Simulation summary

Compound & Symmetry & System & Functional & Remark & Result & experimental value \\
\hline
MgRh$_5$Sc$_4$ & P4/mmm & - & DFT-r2SCAN & - & interband ε2 (3 eV) 7.3; interband ε2 (5 eV) 13 & - \\
BaMgPd$_2$Zn$_2$ & P$\bar{3}$m1 & - & DFT-r2SCAN & - & nearest neighbours (Pd–Zn) 2.56 Å; nearest neighbours (Mg–Pd) 2.88 Å; nearest neighbours (Ba–Zn) 3.56 Å & - \\
F$_6$NO$_2$P & Cmmm & pressurized to 2 GPa & mBJ & - & calculated smallest direct gap 4.452 eV & - \\
CoNaO$_6$Sr$_3$ & R$\bar{3}$c & - & DFT-HSE06 & - & calculated least direct gap 2.15 eV & - \\
Ta2FePtSn2 & I-42d & - & DFT-r2SCAN & - & highest polar longitudinal frequency 318 cm-1 & - \\
a-Ti$_{0.51}$Hf$_{0.26}$Nb$_{0.18}$Al$_{0.05}$ & - & - & DFT-r2SCAN & a learned potential made the glass; some cells are partly ordered; this method failed its lab check & total thermal conductivity (600 K) 9.43 W/(m K) & - \\
Co$_3$Nb$_2$Sn & - & (10$\bar{1}$0) slab, approximately 9 Å thick, indexed in the ordered unit cell, with Pt on the outermost Co sites & DFT-PBEsol & - & mean distance to the nearest neighbour 2.404 Å; height between the outermost atoms 7.817 Å; distance from a replaced site to the nearest atom of the rest of the film 2.596 Å & - \\
La$_9$Mg$_2$Y & P4/mmm & - & DFT-r2SCAN & - & shear modulus 17.5 GPa; Young's modulus 43.2 GPa; Poisson ratio 0.23; density 5.48 g/cm³; hydrostatic bulk modulus 26.9 GPa; universal anisotropy index 0.53 & - \\
MoNi$_4$Rh & F$\bar{4}$3m & - & DFT-r2SCAN & - & net magnetic moment 0.28 μB/atom & - \\
niobium hemicarbide (Nb$_2$C) & P$\bar{3}$m1 & Y replacing Nb, 1/18 substitution & vdW-DF-cx & doubtful: it includes the strain energy of another functional's geometry & substitution energy 1.41 eV & - \\
RuZr$_4$(130) surface & I4/m & - & DFT-r2SCAN & - & work function 3.63 eV & - \\
Al$_4$Au$_3$Ca$_2$Mg & C222 & Pb replacing Al (site 1 of 3), 1/12 substitution & vdW-DF-cx & - & density of states within about 0.4 eV of the Fermi level 0.490 states/eV per atom & - \\
BaInAl2Ge & Imm2 & - & DFT-PBEsol & - & lowest optical phonon at the zone centre (negative if imaginary) 69.32 cm⁻¹; electron-phonon coupling constant λ 0.473; electrons' mean free path at 300 K 6.784 nm & - \\
Ga7AlO12 & P-1 & Ga on Al's site, in the growth that favours it most & r2SCAN with HSE06 band edges & - & formation energy with Fermi level at valence band top (charge 0) 0.11 eV & - \\
O$_2$Sc$_2$Se & P$\bar{3}$m1 & - & DFT-r2SCAN & - & hole mass (harmonic mean over directions) 0.498 m_e; shear modulus (Hill average) 76.64 GPa; Young's modulus (Hill average) 193.8 GPa; elastic constant C11 225.9 GPa; elastic constant C12 91.65 GPa & - \\
LaNiZn & Pnma & - & DFT-r2SCAN & - & permittivity at 633 nm (ε1) -2.2; permittivity at 633 nm (ε2) 22 & - \\
Al$_3$La$_3$Zn$_2$ & Cmcm & - & DFT-r2SCAN & - & field gradient Vzz (Zn) 1.98 ×10²¹ V/m²; field gradient's asymmetry (Zn) 0.05; quadrupole coupling size (Zn) 5.83 MHz; highest NQR line (Zn) 1.75 MHz & - \\
SiO2 & - & Br migration by the interstitial mechanism, α-quartz, charge +1 & RPA+ on HSE06's orbitals & this method missed its lab check & migration barrier (along [0 0 1]) 0.45 eV & - \\
BiCs$_2$Mg$_2$P & P4mm & - & r2SCAN+rVV10 & - & electron density of states mass 0.48 m_e; effective density of conduction states at 300 K 8.4e+18 per cm³; distance to the next conduction band 0.22 eV; hole mass 0.59 m_e; hole density of states mass 2.0 m_e; effective density of valence states at 300 K 7e+19 per cm³ & - \\
FrSc(SeO4)2 & P-3 & interstitial O & r2SCAN with HSE06 band edges & - & emission width at 300 K (hole capture at charge -2) 0.68 eV & - \\
pyrochlore La$_2$Zr$_2$O$_7$(110)/SiC(110) (F$\bar{4}$3m) interface & - & - & r2SCAN+rVV10 & - & work of separation 1.40 J/m²; shortest distance across 1.67 Å; interface dipole -1.46 eV & - \\
Ag$_3$CsGd$_2$Te$_5$ & Cmcm & - & r2SCAN+rVV10 & - & quadrupole coupling size (Gd) 152 MHz; highest NQR line (Gd) 78.4 MHz & - \\
Hg$_3$Mg$_3$Se$_4$Te$_2$ & P3m1 & pressurized to 1 GPa & DFT-HSE06 & - & calculated band gap 0.40 eV & - \\
ErCuAs2 & P4/nmm & - & DFT-r2SCAN & - & states at the Fermi level per eV per atom of its element (Er 5d) 0.13; states at the Fermi level per eV per atom of its element (Cu 3d) 0.096; states at the Fermi level per eV per atom of its element (As 4s) 0.023; states at the Fermi level per eV per atom of its element (As 4p) 0.23 & - \\
tetragonal barium metatitanate & - & O self-interstitial & r2SCAN with HSE06 band edges & By its imaginary polar vibration the perfect crystal would distort at 0 K, and these numbers are for the undistorted form & unpaired electrons (charge +2) 0.00; unpaired electrons (charge +1) 1; unpaired electrons (charge 0) 0.00; unpaired electrons (charge -2) 0.00 & - \\
La$_4$N$_2$SeTe$_2$ & C2/m & - & r2SCAN+rVV10 & - & energy above hull 5 meV/atom; cohesive energy 5.80 eV/atom; density 6.21 g/cm³; formation energy with spin-orbit coupling -1.996 eV/atom & - \\
MnZn2Ga & P4/mmm & - & DFT-r2SCAN & - & electrons per atom (filled shells, Ga 4p) 3.2; band centre from the Fermi level (filled shells, Ga 4p) -3.89 eV & - \\
Co$_2$FePt$_6$ & Fmmm & - & DFT-r2SCAN & - & formation energy -0.23 eV/atom & - \\
AgCu$_2$Pd & Cmmm & - & DFT-r2SCAN & - & elastic constant (C44) 87.8 GPa; elastic constant (C55) 54.3 GPa; elastic constant (C66) 87.0 GPa & - \\
strontium difluoride (SrF$_2$) & P4$_2$/mnm & - & PET-OMat-S (machine-learned potential) & - & volume 20.1 Å³/atom & SrF2 (Fm-3m): volume = 15.54 Å³/atom (diffraction) \\
Li4Mn9O20 & P-1 & - & r2SCAN+U & - & density 4.10 g/cm³; energy above competing phases 25 meV/atom & - \\
CaPb4S5 & I4/m & neutral H interstitial, 40-atom cell & DFT-HSE06 & - & calculated widest gap near the Fermi level 1.573 eV; calculated gap between filled and empty levels 0.000 eV & - \\